Calculated properties

At the r²SCAN level, Mg4Ag2Au (R-3m) shows a shortest Mg–Ag bond length of 2.78 Å and a shortest Mg–Au bond length of 2.83 Å.
According to r²SCAN, MgCa (Pm-3m) (remark: metallic, and in good metals electrons carry most of the heat) has an electronic part of the thermal conductivity at 300 K derived from the electrical resistivity via the W–F law of 92 W/m·K, a ratio of bulk to shear moduli (K/G) of 1.70, a longitudinal acoustic velocity of 5.28 km s⁻¹, a transverse sound velocity of 3.03 km s⁻¹, an average acoustic velocity of 3.37 km s⁻¹, a T_Debye of 318 K and a κ_min of 0.64 W/m·K.
According to LDA, AlLa2Si2 (Immm) (remark: without LO-TO splitting) has a highest-frequency Γ mode without LO–TO splitting of 328 cm-1.
According to TPSS, Mg3BN3 (P4/mmm) has an atomic volume of 10.8 Å³/atom. Measurements on Mg3BN3 (P63/mmc) find a volume of 12.46 Å³/atom (diffraction).
According to r2SCAN+U, CoAsO4 (I4_1md) has a ρ_calc of 6.12 g/cc.
At the r²SCAN level, the (11-20) surface of MgAgCl3 (R-3) (6.5 Å film) shows an E_vac − E_VBM of 7.27 eV.
According to r2SCAN+rVV10 with HSE06 band edges, substitutional Li on the Sr site (Li_Sr) in SnSr2S4 (Ama2) (4b site (0.25, 0.19, 0.46), under growth conditions most favorable to the defect) (remark: further charges may be stable) has a formation energy at the VBM for charge state +1 of 0.52 eV and a formation energy at the VBM for charge state -1 of 2.13 eV.
According to GFN1-xTB (tight binding), SnCu7 (Fm-3m) has a bulk elastic modulus of 100 GPa.
At the an independent-particle absorption spectrum (r2SCAN+rVV10, shifted to HSE06's gap) level, orthorhombic InS shows a calculated offset of the absorption edge above Eg of 0.62 eV, a birefringence value (Δn) at λ = 589 nm of 0.609 and an index of refraction at 589 nm of 3.22.
At the r²SCAN level, In3AgSb2Te2 (P-4m2) (remark: without spin-orbit coupling) shows a calculated band gap of 0.06 eV.
According to r2SCAN+rVV10, the (11-2) face of CdNa4O3 (Cc) (remark: may be polar) has an E_surf of 0.73 J m-2.
At the r²SCAN level, MnCu4S4 (I-42m) shows a DOS at EF of 0.37 per eV per atom.
At the r²SCAN level, the (131) face of BiNb5 (Cmmm) shows an electron work function of 4.28 eV.
At the r2SCAN+rVV10 level, La4Y3ScTe8 (R-3m) shows a number of electrons in occupied 5s states per Te atom of 1.6, an EF-referenced center of mass of the occupied Te 5s partial DOS of -12.59 eV, a number of electrons in occupied 5p states per Te atom of 4.4 and an EF-referenced center of mass of the occupied Te 5p partial DOS of -4.32 eV.
At the r2SCAN+rVV10 level, KSnSbTe3 (P21/m) shows a ΔE_hull of 24 meV/atom, a cohesive energy of the solid of 2.93 eV atom⁻¹, a ρ_calc of 5.05 g/cc and a ΔEf with SOC of -0.474 eV atom⁻¹.
At the r2SCAN+rVV10 level, FrMgP (P4/nmm) shows an energy spacing of the two uppermost valence bands of 0.00 eV.
According to r²SCAN, half-Heusler CoTiAs (F-43m) has an electron–LO-phonon coupling constant αe of 0.597, an electron polaron binding energy of 27 meV, a polaronic electron mass of 2.8 m_0 and a mean LO phonon frequency ωLO of 45 meV.
According to r²SCAN, the (010) face of Sn2La6Si (Amm2) (terminated by La over Sn) has an electron work function of 2.92 eV.
According to r²SCAN, BiHf2Sb3 (Fmm2) has a formation enthalpy of -0.37 eV atom⁻¹.
At the r²SCAN level, CrMnIrGa (F-43m) shows a Bader volume averaged over Cr sites of 11.2 Å3, a Bader volume averaged over Mn sites of 10.8 Å3, a Bader volume averaged over Ir sites of 21.0 Å3 and a Bader volume averaged over Ga sites of 12.2 Å3.
According to r2SCAN+rVV10, C4H4Ag2O4S (P2_1/c) has a ΔE_hull of 204 meV/atom, a cohesive energy of the solid of 4.59 eV atom⁻¹ and a ρ_calc of 3.75 g/cc.
According to HSE06, BPH (P3m1) has a calculated min. direct gap of 4.24 eV.
At the r2SCAN+U level, Pb2VO9P2 (P2_1/c) shows a ΔE_hull of 0.0 meV/atom, a ρ_calc of 5.78 g/cc and a ΔEf with SOC of -2.248 eV atom⁻¹.
At the r²SCAN level, CaNiAsN (P4/nmm) shows a N(E) within ~0.2 eV of EF of 0.419 states/eV per atom.
At the r²SCAN level, CaKP3O9 (P-6c2) shows an electron–LO-phonon coupling constant αe of 2.87, an electron polaron binding energy of 176 meV, a polaronic electron mass of 0.99 m_0, a Frohlich coupling strength for holes of 9.04 and a mean LO phonon frequency ωLO of 59 meV.
At the r2SCAN+D3(BJ) level, GeBr4 (I-42m) (at 1.5 GPa) shows an effective mass of electrons of 1.01 m_0.
At the r²SCAN level, Pb4CdMgS2Se4 (Cm) shows a formation enthalpy of -0.80 eV atom⁻¹.
At the r²SCAN level, Sn2TiCa2O8 (C2/m) (T = 300 K) shows a frequency at 50% cumulative lattice thermal conductivity of 61 cm-1 and a frequency at 90% cumulative lattice thermal conductivity of 173 cm-1.
According to r2SCAN with HSE06 band edges, the Se self-interstitial (Se_i) in La2O2Se (P-3m1) (in the growth environment that most promotes this defect) has a formation energy at the VBM for charge state +2 of 2.28 eV, a formation energy at the VBM for charge state 0 of 3.75 eV, a formation energy at the VBM for charge state -1 of 5.12 eV and a formation energy at the VBM for charge state -2 of 6.48 eV.
At the r²SCAN level, YMgCu2 (P63/mmc) shows an atomic volume of 18.5 Å³/atom.
According to HSE06, PaIn2NaSe4 (P2/m) has a calculated min. direct gap of 1.24 eV, a calculated fundamental gap including spin–orbit effects of 0.69 eV and a calculated min. direct gap (incl. SOC) of 1.01 eV.
At the r2SCAN+rVV10 level, CuSr2As2 (C2/m) shows a CIE 1976 lightness of 70, an a* coordinate in CIELAB color space of 0.00, a b* value of 0.00 and a metric chroma C*ab of 0.00.